{"compound": "CaCo2PSi", "space_group": "I4mm, no. 107", "method": "PBEsol", "volume per atom [A^3/atom]": 14}
{"compound": "C4H12I4N2", "space_group": "P-1, no. 2", "system": "at 9 GPa", "method": "rVV10", "volume per atom [A^3/atom]": 11, "measured": "C4H12I4N2 (P-1) at ambient pressure: volume 14.74 Å³/atom (295 K, diffraction)"}